DFT results

Y3Co2Ge4 (C2/m), (001) surface, ending in Y over Co by r2SCAN → WF 2.85 eV
LaYSiO5 (Pc), Sb substituting for Si (site 1 of 2), 1 in 4 by MGGAC → net μ_spin per cell 1.008 μB, maximum spin magnetic moment on a single atom 0.222 μB
AuAsSe (Pca21), electrons as charge carriers by r2SCAN + spin-orbit coupling (remark: The undoped crystal's own electrons and holes change the coefficient by 10 μV/K or more up to 10¹⁸ per cm³ at 600 K and up to 10¹⁹ at 900 K, and the second set's often at heavier doping and lower temperature too. Those values hang on the gap, and on giving electrons and holes the same relaxation time. r2SCAN usually makes a gap too narrow. HSE06 gives these bands a gap of 0.71 eV) → Seebeck coefficient S at T = 900 K and doping concentration 1e+18 cm⁻³ -54 uV/K, Seebeck coefficient S at T = 900 K and doping concentration 1e+19 cm⁻³ -199 uV/K, Seebeck coefficient S at T = 900 K and doping concentration 1e+20 cm⁻³ -198 uV/K, Seebeck coefficient S at T = 900 K and doping concentration 1e+21 cm⁻³ -91 uV/K
PtPdNbTa (P4mm) by r2SCAN → N_5d(E_F) of Ta in states/(eV·Ta atom) 0.58, N_4d(E_F) of Nb in states/(eV·Nb atom) 0.87, N_4d(E_F) of Pd in states/(eV·Pd atom) 0.15, N_5d(E_F) of Pt in states/(eV·Pt atom) 0.14
Al3CoRh2 (P4/mmm), (110) surface plane, 8.3 Å film by PBEsol → DOS within ~0.2 eV of E_F 0.476 states/eV per atom, electron spin polarization in an energy window around E_F -15.05 %, maximum spin magnetic moment on a single atom 0.356 μB
AgPd3 (Pm-3m), -2.25% biaxial strain in the (001) plane, other dimensions held by PBEsol → lowest zone-center optical phonon frequency (negative if imaginary) 158.4 cm-1
PtCr3Hf2 (R-3m) by r2SCAN → DOS within ~0.2 eV of E_F 1.115 states/eV per atom
Sn4S5 (I4/m), +2.4% biaxial strain in the (110) plane, other dimensions held by r2SCAN (remark: without LO-TO splitting) → ω_max(Γ) 217 cm-1
VP2 (C2/m), -0.8% uniaxial strain along [001] by PET-MAD-S 1.6 (machine-learned potential) → cell volume per atom 13.5 Å3/atom
Pt6FeV (P4/mmm) by r2SCAN + spin-orbit coupling → orbital moment of V for c-axis magnetisation 0.102 μB, V orbital moment for magnetization along the a axis 0.071 μB
Cu2MgSiS4 (Pmn21) by r2SCAN → maximum polar LO phonon wavenumber 547 cm-1
AlHgIrTi (F-43m) by PBEsol → lowest zone-center optical phonon frequency (negative if imaginary) 63.23 cm-1
Sn2Au3Mg8 (Cmmm) by r2SCAN → mean Bader effective charge Q_B of Mg 1.53 e, mean Bader effective charge Q_B of Au -2.32 e, mean Bader effective charge Q_B of Sn -2.63 e
K2Al2H2O3 (C2/m) by r2SCAN → energy offset between the first and second valence bands 0.32 eV
Sn2Rh3Sr (P6/mmm) by r2SCAN → modulus of rigidity (G) 65.6 GPa, Young modulus 167 GPa, transverse contraction ratio 0.27, ρ_calc 8.62 g/cc, bulk modulus B 115 GPa, universal anisotropy 0.22
Ti2NbSi2 (P4/mbm), +3% uniaxial strain along [110] by r2SCAN+SOC → DOS within ~0.2 eV of E_F 0.449 states/eV per atom, E_strain 11.40 meV per atom, uniaxial normal stress (compression negative) 7.694 GPa
Cr2PdAg2S6 (C2/m) by HSE06 → calculated direct band gap 1.71 eV
B6P2AsSb3 (P3m1) by PBEsol → lowest zone-center optical phonon frequency (negative if imaginary) 65.68 cm-1
LaKS2 (R-3m), electrons as charge carriers by r2SCAN + spin-orbit coupling → Seebeck coefficient S at T = 600 K and doping concentration 1e+18 cm⁻³ -648 uV/K, Seebeck coefficient S at T = 600 K and doping concentration 1e+19 cm⁻³ -451 uV/K, Seebeck coefficient S at T = 600 K and doping concentration 1e+20 cm⁻³ -257 uV/K, Seebeck coefficient S at T = 600 K and doping concentration 1e+21 cm⁻³ -95 uV/K
InTlS2-II (R-3m) by r2SCAN+rVV10 → calculated direct band gap 1.61 eV [experiment: InTlS2 (monoclinic layered, C2/c): smallest direct gap 2.28 eV (300 K, optical measurements)]
Er2BiSe (R-3m) by PBEsol → total magnetic moment per atom 1.24 μB per atom
Pt6Rh2Co (C2/m) by r2SCAN → maximum sphere-projected spin moment 2.30 μB
NbSe4 (P4/mcc) by HSE06 → calculated electronic band gap 0.00 eV
InNi5La (P63/mmc) by r2SCAN → B_0 132 GPa
Co4FeV3 (Amm2) by r2SCAN → principal EFG component V_zz at the Fe site 2.12 ×10²¹ V/m², quadrupole asymmetry parameter for iron 0.14
V2PdAgS4 (P-3m1) by HSE06 → size of the largest magnetic moment inside any vanadium atomic sphere 1.14 μB
2H-NiBaO3 (P63/mmc), diffusion of interstitial barium, ion charge: 2, path: the easiest that leads in all three directions by r2SCAN+U on a learned potential's paths → migration barrier E_m for 3D percolation 1.31 eV
Pd4CoFe3 (C2/m) by r2SCAN → Fe 3d orbital occupancy per atom 6.5, occupied Fe 3d band centre relative to E_F -3.36 eV, Co 3d orbital occupancy per atom 7.7, occupied Co 3d band centre relative to E_F -2.56 eV, Pd 4d orbital occupancy per atom 9.3, occupied Pd 4d band centre relative to E_F -3.53 eV
PNO2F6 (C2/m) by rVV10 (remark: doubtful) → direction-averaged hole mass m_h (harmonic mean) 9.066 m_0
Al9WTi2 (Fmmm) by EAM (force field) (remark: doubtful: it relaxed to a cell whose proportions differ from the given one's by over 8%) → lowest zone-center optical phonon frequency (negative if imaginary) 46.45 cm-1
FeTiZr (Imma) by r2SCAN → interband contribution to ε_2 at 3 eV 15, interband contribution to ε_2 at 5 eV 11
Ge3Si2C (P3m1) by r2SCAN → cell volume per atom 18.2 Å3/atom